Calculated properties

Formula  Space group  System  Method  Result  experiment
Fm-3m NaCl(100) on I4/mmm BaO2(001)  -  -  r2SCAN+rVV10  ideal work of separation 0.692 J/m2; smallest cross-interface atomic separation 2.34 Å; potential step due to the interface dipole 0.348 eV  -
rhombohedral RaAl2O(BO3)2  R32, rhombohedral  -  HSE06  theoretical smallest direct band-gap energy E_g,dir 6.06 eV; theoretical E_g (with SOC) 6.06 eV; theoretical smallest same-k valence-to-conduction gap with SOC 6.06 eV  -
tetragonal lead dioxide (PbO2)  I4/m, tetragonal  -  r2SCAN+rVV10  mean atomic volume 17.4 Å³ per atom  PbO2 (P42/mnm): volume 13.88 Å³/atom (diffraction)
SrMg11Ag  C2/m  (010) surface, ending in half a plane of Mg over 2 Mg and 2 Mg  r2SCAN  E_surf 0.84 J/m2  -
tetragonal Cu2BeSiS4  I-42m, tetragonal  -  r2SCAN  ε_s 8.6  -
triclinic potassium tetraamidozincate (K2Zn(NH2)4)  P-1, triclinic  -  r2SCAN  n(K 3p) per atom summed over filled states 6.0; occupied K 3p band centre relative to the VBM -12.91 eV; n(Zn 3d) per atom summed over filled states 10; occupied Zn 3d band centre relative to the VBM -4.62 eV; n(N 2p) per atom summed over filled states 4.5; occupied N 2p band centre relative to the VBM -3.19 eV  -
CaB4O6F2  P-1  at 300 K  r2SCAN  constant-volume heat capacity 1.96 MJ/(m³ K)  -
RbReO4  I41/a  -  r2SCAN  ε_s 4.8  -
monoclinic manganese titanate (MnTiO3)  C2/m, monoclinic  -  r2SCAN+U  effective mass of holes in the b direction 3.1 m₀; m_h* (17° from a) 8.9 m₀; m_h at 17° to the (001) plane normal 21 m₀  -
CaYAlGe2  Pnma  -  PBEsol  shear modulus μ 54 GPa; elastic modulus (E) 130 GPa  -
orthorhombic RaLaZnAmO5  Fmmm, orthorhombic  -  r2SCAN  energy above the ground-state hull 29 meV per atom; atomization energy per atom 5.46 eV per atom; density 9.09 g cm⁻³; ΔH_f (incl. SOC) -2.881 eV per atom  -
tetragonal VNi2Zn (110) surface  P4/mmm, tetragonal  slab thickness = 5.4 Å  HSE06  WF 4.35 eV  -